Computed values

WC predicts that FeNiB (Ima2) has an average DOS within approximately ±0.2 eV of the Fermi level of 0.782 states/eV per atom, a near-E_F spin polarization of -32.77 % and a largest atomic spin magnetic moment of 1.793 Bohr magnetons. r2SCAN meta-GGA predicts that KTlF2 (P4mm) has a minimum optical vibrational frequency of 48 cm-1 and a negative-permittivity bandwidth in the 30–330 cm⁻¹ range of 140 cm-1. As measured, TaSbO4 (phase not stated) has a band gap of 3.7 eV (powder). HSE06 hybrid DFT predicts that monoclinic TaSbO4 (C2/c, No. 15) has a calculated energy gap of 3.44 eV. r2SCAN meta-GGA gives hexagonal Zn3Pd2Ca (P6/mmm, No. 191) a volume per atom of 17.3 Å³ per atom. As measured, HfB2 (P6/mmm) at ambient pressure has a volume of 9.90 Å³/atom (diffraction). GGA-PBEsol predicts that AlB2-type HfB2 (P6/mmm, No. 191) (at 10 GPa) has a volume per atom of 9.4 Å³ per atom. When K (Im-3m) at ambient pressure is measured, the volume is 72.23 Å³/atom (78 K, diffraction). PBE+D3(BJ) predicts that body-centered cubic K (at 1 GPa) has a volume per atom of 57.9 Å³ per atom. r²SCAN+D3(BJ) predicts that trigonal ordered InSe0.5S0.5 (P-3m1, No. 164) has a calculated energy gap of 0.98 eV. r2SCAN meta-GGA gives monoclinic K2H3F5 (C2, No. 5) a ΔH_f of -2.28 eV atom⁻¹. r²SCAN+rVV10 predicts that monoclinic ReNbO6 (C2, No. 5) has a total magnetic moment per atom of 0.00 μ_B/atom. PBEsol+D3 gives a two-dimensional crystal of InTe (two layers, turned 180°, Te over In) an electron affinity of 4.06 eV. DFT-LDA gives cubic Ga4C (P-43m, No. 215) a volume per atom of 15.3 Å³ per atom. r2SCAN meta-GGA gives tetragonal ZnGdBr4Cl (P4/n, No. 85) a ΔH_f of -1.71 eV atom⁻¹.